{"formula": "monoclinic Te2O5 (001) on a rhombohedral Al2O3 (01-12) substrate, fit 2", "xc": "r²SCAN+rVV10", "separation work [J m⁻²]": 1.53, "minimum interfacial distance [Å]": 1.82, "interfacial dipole [eV]": 0.906}
{"formula": "Cs2AgPdCl5", "sg": "P4/mmm", "xc": "r²SCAN + spin-orbit coupling", "SOC-induced valence-band spin splitting [meV]": 0.00, "α (VB spin splitting) [eV Å]": 0.00, "spin splitting Δ_CB [meV]": 0.00, "linear spin-splitting coefficient of the conduction band [eV Å]": 0.00}
{"formula": "ZnIn4P4S", "sg": "R3m", "xc": "r²SCAN + spin-orbit coupling", "remark": "The undoped crystal's own electrons and holes change the coefficient by 10 μV/K or more up to 10¹⁸ per cm³ at 900 K, and the second set's often at heavier doping and lower temperature too. Those values hang on the gap, and on giving electrons and holes the same relaxation time. r2SCAN usually makes a gap too narrow. HSE06 gives these bands a gap of 1.36 eV", "intrinsic Seebeck coefficient along the a axis at 600 K [μV/K]": -499, "intrinsic Seebeck coefficient along the a axis at 900 K [μV/K]": -316, "Seebeck coefficient S_c of the undoped material at 600 K [μV/K]": -891, "Seebeck coefficient S_c of the undoped material at 900 K [μV/K]": -617}
{"formula": "CuMn2(PO4)3", "sg": "P-1", "xc": "r²SCAN+U and PBEsol+U", "strongest infrared line wavenumber [1/cm]": 974, "I_IR of the strongest band [km/mol]": 4172, "sum of infrared (IR) band intensities [km/mol]": 20965, "highest LO frequency of the IR-active modes [1/cm]": 1246}
{"formula": "La2RuGa12", "sg": "P4/nbm", "xc": "r²SCAN", "volume per atom [Å³ per atom]": 19.6}
{"formula": "Ag3RuBr8", "sg": "C222", "xc": "r²SCAN+rVV10", "formation energy from the elements [eV/atom]": -0.36}
{"formula": "Sc2IrCu", "sg": "Fm-3m", "xc": "PBEsol", "softest optical mode frequency at q = 0 (negative if unstable) [1/cm]": 104.4}
{"formula": "Cs3YBi2Se6", "sg": "C2/m", "case": "light: 520, lifetime: 1, gap: G0W0, bands: semilocal", "xc": "a photovoltaic cell's simulation (drift-diffusion, with G0W0's gap and AMSET on r²SCAN's bands)", "power conversion efficiency under 520 nm laser illumination [%]": 4.4, "V_oc under 520 nm laser irradiation [V]": 1.48, "short-circuit current per unit incident power under 520 nm laser illumination [mA/W]": 64, "FF under 520 nm laser irradiation [%]": 46}
{"formula": "HfFeSi", "sg": "Pnma", "case": "no spin", "xc": "r²SCAN", "volume per atom [Å³ per atom]": 14.3}
{"formula": "RbAg2AuSe2", "sg": "C2/m", "xc": "GW (G₀W₀@r²SCAN)", "computed energy band gap [eV]": 2.65}
{"formula": "WMo2S2Se4", "sg": "Cm", "xc": "MS-B86bl", "remark": "doubtful: it includes the strain energy of another functional's geometry", "formation energy from the elements [eV/atom]": -0.61}
{"formula": "Ho3Si3O10F", "sg": "P21/c", "xc": "r²SCAN", "remark": "4f levels left out", "E_hull [meV/atom]": 0.0, "ρ_calc [g/cm3]": 6.08}
{"formula": "SrAg2GaS4", "sg": "I-42m", "xc": "r²SCAN", "S 3p-band center vs. E_F (occupied states) [eV]": -2.88}
{"formula": "TiTa2V2B6", "sg": "Cmmm", "xc": "r²SCAN", "ε_2 at 0.5 eV excluding the intraband (Drude) term": 53, "ε_2 at 0.75 eV excluding the intraband (Drude) term": 47, "ε_2 at 1 eV excluding the intraband (Drude) term": 41, "ε_2 at 1.25 eV excluding the intraband (Drude) term": 32, "ε_2 at 1.5 eV excluding the intraband (Drude) term": 27, "ε_2 at 2 eV excluding the intraband (Drude) term": 19}
{"formula": "Hf2MnAl3", "sg": "P6_3/mmc", "xc": "r²SCAN", "N(E_F) [per eV per atom]": 0.46}
{"formula": "Cs5AsSe4", "sg": "P2_1", "xc": "HSE06+D3", "computed energy band gap [eV]": 2.41}
{"formula": "Fr2ZrW3O12", "sg": "C2", "case": "Pm on Zr's site", "xc": "DD-RSH-CAM", "remark": "4f levels left out", "transition level (2+/-) above E_v [eV]": 2.21, "transition level (2+/-) below E_c [eV]": 3.44}
{"formula": "Hg2BeTe3", "sg": "Cmc2_1", "xc": "r²SCAN and r²SCAN+rVV10", "remark": "signs depend on the cell's orientation", "electrooptic constant r33 [pm/V]": -10.5, "electrooptic constant r13 [pm/V]": 5.73, "electrooptic constant r23 [pm/V]": 5.34, "electrooptic constant r51 [pm/V]": 4.51, "electrooptic constant r42 [pm/V]": 4.45}
{"formula": "Mg2Rh3Ge", "sg": "Cmmm", "xc": "r²SCAN", "L*": 77, "color coordinate a*": 0.00, "yellowness (b*)": 2, "C* (CIELAB color)": 2}
{"formula": "PrCu2Si2", "sg": "I4/mmm", "xc": "r²SCAN", "ħω_p [eV]": 5.28, "rms band velocity at the Fermi level [×10⁵ m/s]": 8.67, "ρ_0λ product [×10⁻¹⁶ Ω m²]": 15.6, "min. plasma freq. [eV]": 5.25, "maximum Drude plasma frequency [eV]": 5.33, "ρ × λ (best axis) [×10⁻¹⁶ Ω m²]": 14.4}
{"formula": "tetragonal silicon disulfide", "sg": "I-42d", "case": "substitutional As on the Si site", "xc": "r²SCAN with HSE06 band edges", "donor level (+/0) above E_v [eV]": 1.93, "donor level (+/0) below E_c [eV]": 2.28, "acceptor level (0/-) above E_v [eV]": 2.25, "acceptor level (0/-) below E_c [eV]": 1.95}
{"formula": "a-Ta2O5", "case": "substitutional Os on the Ta site, site-averaged, E_F at VBM, referenced to hcp Os and bcc Ta", "xc": "r²SCAN", "remark": "the same calculation in HSE06 failed its lab check; a learned potential made the glass", "defect formation energy (q = +1) [eV]": 6.37, "defect formation energy (q = 0) [eV]": 8.00, "defect formation energy (q = -1) [eV]": 10.43, "defect formation energy (q = -2) [eV]": 13.37, "defect formation energy (q = -3) [eV]": 16.77}
{"formula": "Sr3ScIrO6", "sg": "R-3c", "case": "absolute temperature 600 K", "xc": "r²SCAN", "lattice contribution to the thermal conductivity parallel to a [W/m·K]": 2.5, "b-axis lattice thermal conductivity [W/m·K]": 2.5, "κ_L,c [W/m·K]": 4.6}
{"formula": "D022 tantalum trialuminide", "lab value": "volume 15.75 Å³/atom (293 K, diffraction)", "xc": "SCAN", "volume per atom [Å³ per atom]": 15.5}